Computed values

We ran DFT-PBEsol on LiBaF3 (barium lithium fluoride) [Pm-3m, #221] (P = 6 GPa) (remark: without LO-TO splitting) and found that its highest phonon wavenumber at q = 0 (without LO–TO splitting) is 455 1/cm.

When the Co-Al compound CoAl3 [P4/mmm, #123] is calculated with DFT (LDA) (remark: without LO-TO splitting), the highest phonon wavenumber at q = 0 (without LO–TO splitting) is 323 1/cm.

In the lab, SrSO4 (Pnma) shows a highest zone-centre phonon of 1190 cm⁻¹ (295 K, Raman spectroscopy). We ran r2SCAN+rVV10 on SrSO4 (strontium sulphate) [P21/c, #14] (remark: without LO-TO splitting) and found that its highest phonon wavenumber at q = 0 (without LO–TO splitting) is 1174 1/cm.

When BeMg3O4 [P3m1] is calculated with MACE-MPA-0+D3(BJ) (machine-learned potential) (remark: without LO-TO splitting), the highest phonon wavenumber at q = 0 (without LO–TO splitting) is 916 1/cm.

When Al2PAs [P-4m2, #115] is calculated with DFT-PBEsol (remark: without LO-TO splitting), the highest phonon wavenumber at q = 0 (without LO–TO splitting) is 414 1/cm.

When Hf2TiSi3 [P-3m1] is calculated with DFT-r2SCAN (remark: without LO-TO splitting), the highest phonon wavenumber at q = 0 (without LO–TO splitting) is 377 1/cm.

When Heusler HfCu2Al [Fm-3m, #225] is calculated with PET-OMAD-S (machine-learned potential) (remark: without LO-TO splitting), the highest phonon wavenumber at q = 0 (without LO–TO splitting) is 253 1/cm.

When the Sc-Al compound Sc2Al [P63/mmc, #194] is calculated with DFT-PBEsol (remark: without LO-TO splitting), the highest phonon wavenumber at q = 0 (without LO–TO splitting) is 307 1/cm.

We ran PET-MAD-S 1.6+D3(BJ) (machine-learned potential) on AlBNP [P3m1] (-1.5% uniaxial strain along [1-100], other dimensions held) (remark: without LO-TO splitting) and found that its highest phonon wavenumber at q = 0 (without LO–TO splitting) is 819 1/cm.

When RbLuS2 (rubidium lutetium sulfide) [R-3m, #166] is calculated with DFT-PBEsol (remark: without LO-TO splitting), the highest phonon wavenumber at q = 0 (without LO–TO splitting) is 280 1/cm.

We ran DFT-PBEsol on rock-salt magnesium selenide (remark: without LO-TO splitting) and found that its highest phonon wavenumber at q = 0 (without LO–TO splitting) is 191 1/cm.

When BaCu2S2 [I4/mmm] (+2% biaxial strain in the (001) plane) is calculated with DFT-PBEsol (remark: without LO-TO splitting), the highest phonon wavenumber at q = 0 (without LO–TO splitting) is 293 1/cm.

In the lab, LiF (Fm-3m) shows a highest zone-centre phonon of 305.2 cm⁻¹. When LiF (lithium fluoride) [P4/mmm, #123] is calculated with DFT-r2SCAN (remark: without LO-TO splitting), the highest phonon wavenumber at q = 0 (without LO–TO splitting) is 636 1/cm.

In the lab, GeO2 (rutile-type, P42/mnm) at ambient pressure shows a highest zone-centre phonon of 873 cm⁻¹ (300 K, micro-Raman spectroscopy). We ran PET-OMAD-S (machine-learned potential) on rutile germanium oxide (P = 4 GPa) (remark: without LO-TO splitting) and found that its highest phonon wavenumber at q = 0 (without LO–TO splitting) is 830 1/cm.

When CdIn2Se4 (cadmium indium selenide) [I-42m, #121] is calculated with r2SCAN+rVV10 (remark: without LO-TO splitting), the highest phonon wavenumber at q = 0 (without LO–TO splitting) is 218 1/cm.

When the Ti-Ru-Al compound Ti2RuAl [P4/mmm, #123] is calculated with DFT-PBEsol (remark: without LO-TO splitting), the highest phonon wavenumber at q = 0 (without LO–TO splitting) is 320 1/cm.